Calculated properties

r2SCAN run on tulameenite (CuFePt2) finished: bulk modulus B0 = 221 GPa
r2SCAN run on Ag12Mg3Zn in #123 finished: imaginary part of the interband dielectric function at 0.5 eV = 27, imaginary part of the interband dielectric function at 0.75 eV = 7.7, imaginary part of the interband dielectric function at 1 eV = 3.4, imaginary part of the interband dielectric function at 1.25 eV = 2.0, imaginary part of the interband dielectric function at 1.5 eV = 1.3, imaginary part of the interband dielectric function at 2 eV = 0.76
HSE06 run on sodium metastannate (Na2SnO3) in #15 finished: calculated bandgap energy = 4.39 eV [expt.: band gap 4.2 eV (powder, diffuse reflectance at room temperature)]
r2SCAN run on Ga2La3Ni3 in #63 finished: average Bader volume per La atom = 23.8 Å³, average Bader volume per Ni atom = 19.0 Å³, average Bader volume per Ga atom = 18.3 Å³
HSE06 run on F5FeIn in #71 finished: calculated bandgap energy = 3.12 eV
r²SCAN with HSE06 band edges run on cubic iron diselenide, point defect Va(Fe), in the growth that favours it most (remark: further charges may be stable) finished: E_form at the VBM (q = -2) = 3.85 eV
r²SCAN+D3(BJ) run on Sn2PtS3Se3 in P3m1 finished: calculated bandgap energy = 0.48 eV
r2SCAN run on CuEuPrS3 in #62 finished: total magnetic moment without the Pr 4f contribution = 0.00 μB per formula unit
HSE06 run on MoIr2Cu in I4/mmm finished: density of states N(E) averaged over approximately EF ± 0.2 eV = 0.358 states/eV per atom, avg. Fermi velocity vF = 6.951 10⁵ m/s
HSE06 with r²SCAN's spin-orbit shift run on YOBr on HfS2 finished: calculated energy gap of the bottom layer = 2.01 eV, calculated energy gap of the top layer = 5.89 eV
HSE06 + spin-orbit coupling run on AlGaMgSe2Te2 in #1, holes finished: Seebeck coefficient (1e+18 cm⁻³ doping, 300 K) = 593 μV K⁻¹, Seebeck coefficient (1e+19 cm⁻³ doping, 300 K) = 396 μV K⁻¹, Seebeck coefficient (1e+20 cm⁻³ doping, 300 K) = 208 μV K⁻¹, Seebeck coefficient (1e+21 cm⁻³ doping, 300 K) = 73 μV K⁻¹
r²SCAN+U run on chromium tantalate (CrTaO4) in #13 finished: E_hull = 0.0 meV atom⁻¹, calculated density = 7.69 g cm⁻³, energy of formation including the spin-orbit interaction = -2.877 eV/atom
r²SCAN+U run on CrO6RbU in #14 finished: calculated direct gap Eg^dir = 1.94 eV, calculated fundamental gap including spin–orbit effects = 1.76 eV
r2SCAN run on Al8Fe4Nd (101) in #139, NdFe2Al2-terminated, with Al beneath finished: vacuum work function = 3.60 eV
HSE06 run on Se2TeZn3 in #44 finished: calculated bandgap energy = 2.12 eV
HSE06 run on F6InSr in #225 finished: density of states N(E) averaged over approximately EF ± 0.2 eV = 1.817 states/eV per atom, Voigt–Reuss–Hill shear modulus = 8.80 GPa, Hill Young's modulus EH = 23.64 GPa, stiffness matrix element C11 = 61.49 GPa, stiffness matrix element C12 = 6.85 GPa, stiffness matrix element C44 = 3.11 GPa